Compound  Space group  System  Method  Result  measured
chalcocyanite (CuSO4)  -  -  DFT (r2SCAN)  specific heat c_v at 298 K 0.613 kJ/(kg K)  -
monoclinic Hg3Tl2Se4  C2/c  -  rVV10  calculated smallest direct gap 0.83 eV  optical gap = 1.57 eV (at an unstated temperature)
tetragonal AgLaMgCa(110)  P4mm  5.3 Å film  hybrid DFT (HSE06)  density of states within about 0.2 eV of the Fermi energy 0.641 states/eV per atom  -
orthorhombic Pt2Pb4Sb2O13  Imm2  -  DFT (r2SCAN)  electron DOS effective mass 0.33 mₑ; conduction-band effective DOS at 300 K 4.8e+18 per cm³; gap to the next-higher conduction band 0.51 eV; effective mass of a hole (m*_h) 1.1 mₑ; density-of-states mass m_d* for holes 1.1 mₑ; hole effective density of states (Nv) at 300 K 2.8e+19 per cm³  -
HfTi4Bi  C2/m  -  DFT (r2SCAN)  Hf-5d N(E_F) per eV per Hf atom 0.84; Ti-3d N(E_F) per eV per Ti atom 0.64; Bi-6s N(E_F) per eV per Bi atom 0.007; Bi-6p N(E_F) per eV per Bi atom 0.083  -
monoclinic CdS  Cm  -  HSEsol  calculated energy band gap 2.05 eV  CdS (wurtzite, P63mc): band gap = 2.5 eV (bulk)
tetragonal AgCuTi  P4/nmm  -  DFT (r2SCAN)  average Bader volume per Ti atom 12.7 Å³; average Bader volume per Cu atom 15.3 Å³; average Bader volume per Ag atom 17.2 Å³  -
cubic BePt  Pm-3m  -  DFT (r2SCAN)  average Bader volume per Pt atom 20.7 Å³; average Bader volume per Be atom 1.9 Å³  -